The first electron affinity of the europium atom is 0.12 eV.

Tables give the first electron affinity of silver as 1.30 eV.